At the r2SCAN+rVV10 level, AuYTe₂ [No. 8] shows a mean atoms-in-molecules (AIM) basin volume for Y of 15.8 Å³, a mean atoms-in-molecules (AIM) basin volume for Au of 26.3 Å³ and a mean atoms-in-molecules (AIM) basin volume for Te of 38.6 Å³.

At the DFT-r2SCAN level, GaVO$_4$ (gallium orthovanadate) [#12] shows a calculated direct band gap of 2.635 eV.

According to DFT-HSE06, Al$_2$Cr$_3$Mn [#99] has a mean atomic volume of 11.9 A^3/atom.

At the r2SCAN+rVV10 level, InAs [Pnnm] shows a ρ of 5.61 g/cm³ and a cohesive energy of 3.14 eV/atom. In the lab, InAs (F-43m) shows a density of 5.5 g/cm³ (solid at its melting point) and a cohesive energy of 145 kcal/mol (four-coordinate structure).

According to r2SCAN+D4, Bi$_3$O$_4$S$_8$Sb$_5$ [#44] has a median energy of optical excitations of 2.116 eV.

According to DFT-r2SCAN, HfIrNi [#63] has a N(E$_F$) including spin-orbit coupling of 0.57 per eV per atom and an atomization energy per atom with SOC of 6.36 eV/atom.

According to DFT-r2SCAN, SrRu2IrGa4 [R-3m] has a mean interband ε″ (800–2500 nm) of 27.

According to DFT-PBEsol, MgMo$_5$Se$_8$ [#216] has a K$_0$ of 111 GPa.

According to r2SCAN+rVV10, BrCl$_3$Cu [#2] has a mean atoms-in-molecules (AIM) basin volume for Cu of 10.8 Å³, a mean atoms-in-molecules (AIM) basin volume for Br of 30.2 Å³ and a mean atoms-in-molecules (AIM) basin volume for Cl of 26.8 Å³.

At the DFT-r2SCAN level, Bi$_4$CrTe$_7$ [#12] (+1.6% equibiaxial strain in (010)) shows a mean atomic volume of 35.1 A^3/atom.

At the DFT-r2SCAN level, Ge$_2$InMgY [#156] shows an ε$_2$^inter(3 eV) of 21 and an ε$_2$^inter(5 eV) of 8.4.

According to DFT-r2SCAN, TiGe2 [P6222] has an rms vibrational amplitude of titanium in the c direction at 298 K of 0.064 angstrom, a u$_{rms}$,⊥c(Ti, 298 K) of 0.065 angstrom, an rms vibrational amplitude of germanium in the c direction at 298 K of 0.070 angstrom and a u$_{rms}$,⊥c(Ge, 298 K) of 0.078 angstrom.

At the DFT-r2SCAN level, Al migration by the interstitial mechanism in InGaAs2 (ordered zinc-blende, charge +3) shows an E$_m$ in the (0 0 1) plane of 1.18 eV.

At the r2SCAN+rVV10 with HSE06 band edges level, I-42d ZnSiAs$_2$ (110) covered by P4mm BaTiO$_3$ (110) shows a valence band step from the substrate to the film of -3.38 eV and a conduction band step from the substrate to the film of -1.78 eV.

According to DFT-HSE06, La2BiTe [Cmme] (+0.75% biaxial strain in the (001) plane) has a DOS near E$_F$ (about ±0.4 eV) of 0.404 states/eV per atom, a strain energy per atom of 1.216 meV per atom and an average of the two in-plane principal stresses (tension taken as positive) of 0.739 GPa.

According to DFT-r2SCAN, ordered Mg$_{0.5}$Cd$_{0.5}$SiP$_2$ [#82] has a ρ of 3.13 g/cm³, an energy above the lowest-energy combination of other phases of -2 meV per atom and a cohesive energy of 3.62 eV/atom.

At the r2SCAN+rVV10 level, Cl$_6$Cs$_2$KLu [#225] shows a formation energy from the elements of -2.52 eV/atom.

According to DFT-r2SCAN, PdTl$_2$ [#140] has a shear modulus of 16.8 GPa, a Young modulus of 46.5 GPa, a Poisson ratio (ν) of 0.38, a ρ of 12.7 g/cm³, a bulk modulus of 65.5 GPa and a universal elastic anisotropy (A$_U$) of 0.56.

At the DFT-r2SCAN level, NbNiP2 [P63/mmc] shows an ε$_2$^inter(3 eV) of 11 and an ε$_2$^inter(5 eV) of 13.

At the DFT-r2SCAN level, O$_7$SbSc$_3$ [#63] (remark: has imaginary modes) shows a most negative phonon frequency of -112 cm⁻¹ and a highest phonon frequency ω$_{max}$ of 873 cm⁻¹.

At the r2SCAN+rVV10 level, C8H9NO3 [P21] shows an effective mass of electrons of 3.00 m_0.

According to PET-OMat-S (machine-learned potential), Hf$_2$InSi$_2$ [#71] (remark: without LO-TO splitting) has a highest Γ-point phonon frequency of 442 cm⁻¹.

At the DFT-r2SCAN level, pyrite-type copper disulphide shows a mean atomic volume of 16.1 A^3/atom. Measurements on it find a volume of 16.17 Å³/atom (diffraction).

At the r2SCAN+U level, Br$_6$NaPuSc [#163] shows a mean atoms-in-molecules (AIM) basin volume for Na of 10.3 Å³, a mean atoms-in-molecules (AIM) basin volume for Sc of 11.2 Å³, a mean atoms-in-molecules (AIM) basin volume for Pu of 23.7 Å³ and a mean atoms-in-molecules (AIM) basin volume for Br of 40.4 Å³.

According to DFT-PBEsol, C$_4$HfSiZr$_2$ [#156] ((11-20) in-plane biaxial strain of +1.5%, no out-of-plane cell relaxation) has a strain energy per atom of 7.391 meV per atom and an average of the two in-plane principal stresses (tension taken as positive) of 5.278 GPa.

At the vdW-DF2 level, PdAs$_2$ (palladium diarsenide) [#58] shows a formation energy from the elements of -0.19 eV/atom.

At the r2SCAN+rVV10 level, Fr$_2$S$_3$U [#12] shows a site-projected magnetic moment of U of 1.92 μB.

At the DFT-r2SCAN level, CuGe2Te3 [Imm2] shows a DOS near E$_F$ (about ±0.2 eV) of 0.328 states/eV per atom.

At the DFT-r2SCAN level, AgCoSc$_2$ [#123] (1.5 GPa) shows a mean atomic volume of 17.5 A^3/atom.

At the DFT-HSE06 level, Rb3CaCe2S6 [C2/m] shows a calculated E$_g$^dir of 0.32 eV.

According to DFT-r2SCAN, Cu$_2$LiP$_2$Y [#164] has a K$_0$ of 94 GPa.

According to DFT-r2SCAN, Gd4Si3S12 [P21/c] has a Bader partial charge averaged over Gd sites of 1.98 e, a Bader partial charge averaged over Si sites of 2.72 e and a Bader partial charge averaged over S sites of -1.34 e.